- monoclinic Y3ONS2 (C2/m), N vacancy: r²SCAN with HSE06 band edges (remark: further charges may be stable) emission bandwidth at 300 K for hole capture by a center of charge +1 0.38 eV
- tetragonal CaCoCmO4 (I4mm): r²SCAN+U volume 11.8 A^3/atom
- orthorhombic OsB2 (Pmmn), +1% biaxial strain in the (001) plane: rMS-RPBEl volume 9.3 A^3/atom [experiment: unstrained OsB2 (Pmmn): volume = 9.18 Å³/atom (diffraction)]
- non-crystalline 97.4HfO2–2.6Nb2O5 (mol%): r²SCAN+rVV10 (remark: a learned potential made the glass; this method failed its lab check; its conductivities tend to be low) harmonic (Allen-Feldman) thermal conductivity at 600 K 1.05 W/(m·K)
- rhombohedral C18H48GeSi3Sn (R3): r²SCAN+rVV10 volume 9.3 A^3/atom
- Rb4Li2BiSb (Amm2): PET-OMat-S (machine-learned potential) lowest optical phonon frequency at Γ (imaginary shown as negative) 37.34 cm⁻¹
- YAuSi (P63/mmc): DFT-r2SCAN reflectance at 450 nm 33 %, reflectance at 550 nm 46 %, reflectance at 633 nm 57 %, reflectance at 650 nm 58 %
- tetragonal CaIrPtSi2 (I-4m2): DFT-r2SCAN electric field gradient V_zz at Ca -1.06 ×10²¹ V/m², calcium electric field gradient (EFG) asymmetry parameter 0.00, magnitude of the Ca quadrupole coupling constant 1.04 MHz, highest NQR transition frequency for Ca 0.224 MHz, electric field gradient V_zz at Si 0.85 ×10²¹ V/m²